| formula | space group | case | expt. | theory | remark | result |
|---|---|---|---|---|---|---|
| monoclinic SrCuAu₁₁ | No. 12 | - | - | r2SCAN | - | enthalpy of formation -0.22 eV/atom |
| orthorhombic CoPd₆Zn₅ | No. 71 | - | - | r2SCAN | - | density of electronic states at εF 0.25 per eV per atom |
| PbSbF7 | P-1 | - | - | r²SCAN+rVV10 | - | me* at 10° from b 0.72 m₀; conduction-band effective mass at 8° from the a axis 1.1 m₀; electron mass 7° off the ab-plane normal 2.9 m₀ |
| amorphous Si58C19H16O7 at 2.457 g/cm³ | - | - | - | r²SCAN+rVV10 | a learned potential made the glass; this method failed its lab check; its conductivities tend to be low | harmonic (Allen-Feldman) thermal conductivity at 600 K 0.828 W m⁻¹ K⁻¹ |
| monoclinic YCrAl₁₁ | No. 12 | - | - | r2SCAN | - | density of electronic states at εF 0.39 per eV per atom |
| 15R-zinc monosulfide | No. 160 | P on the S site, Wyck. 3a, frac. coords. 0 0 0.32, most defect-favoring growth limit | - | r²SCAN with HSE06 band edges | further charges may be stable | defect formation energy at mid-gap 0.59 eV |
| monoclinic CsFe₂F₆ | No. 12 | - | CsFe2F6 (Pnma): volume 15.69 Å³/atom (298 K, diffraction) | r²SCAN+U | - | volume 16.1 Å³/atom |
| rhombohedral BaCu₃ | No. 166 | - | - | r2SCAN | - | resistivity × MFP, worst axis 40.5 ×10⁻¹⁶ Ω m² |
| amorphous germanium titanium oxide (Ge₀.₈₉Ti₀.₁₁O₂) | - | - | - | r²SCAN+rVV10 | a learned potential made the glass | ion-clamped dielectric constant 2.78; static dielectric constant ε0 6.16 |
| triclinic V₂MoSiO₆ | No. 1 | - | - | r²SCAN+U shifted to the HSE06 gap | - | n(589 nm) at 47° from the a axis 2.41; n (λ = 589 nm, E at 28° to c) 2.60; principal refractive index at 589 nm (28° from b) 3.01 |
| monoclinic SrVO₃ | No. 11 | at T = 300 K | - | r²SCAN+U | - | a-axis lattice thermal conductivity of a single 100 nm grain 3.0 W m⁻¹ K⁻¹; intragrain lattice thermal conductivity along b for a grain size of 100 nm 4.8 W m⁻¹ K⁻¹; phonon thermal conductivity in the c direction inside one 100 nm grain 1.8 W m⁻¹ K⁻¹ |
| monoclinic Ba₆Te₃SCl₂ | No. 12 | - | - | r²SCAN+rVV10 | - | volume 37.1 Å³/atom |
| hexagonal Zr₆GaSb₂ | No. 189 | - | - | r2SCAN | - | Zr 4d projected DOS at the Fermi level (states/eV per Zr atom) 0.40; Ga 4s projected DOS at the Fermi level (states/eV per Ga atom) 0.006; Ga 4p projected DOS at the Fermi level (states/eV per Ga atom) 0.051; Sb 5s projected DOS at the Fermi level (states/eV per Sb atom) 0.001; Sb 5p projected DOS at the Fermi level (states/eV per Sb atom) 0.054 |
| tetragonal TbFe₂B₂ | No. 139 | - | - | r2SCAN | - | single-crystal elastic constant C11 191 GPa; single-crystal elastic constant C12 163 GPa; single-crystal elastic constant C13 87.9 GPa; single-crystal elastic constant C33 189 GPa; single-crystal elastic constant C44 109 GPa; single-crystal elastic constant C66 155 GPa |
| cubic MgNi₄Rh | No. 216 | - | - | r2SCAN | - | shortest Ni–Ni distance 2.34 Å; NN Mg–Ni separation 2.75 Å; NN Ni–Rh separation 2.75 Å |
| orthorhombic Li₃BiSe₄ | No. 65 | - | - | HSEsol | - | density of states within about 0.2 eV of the Fermi energy 0.150 states/eV per atom |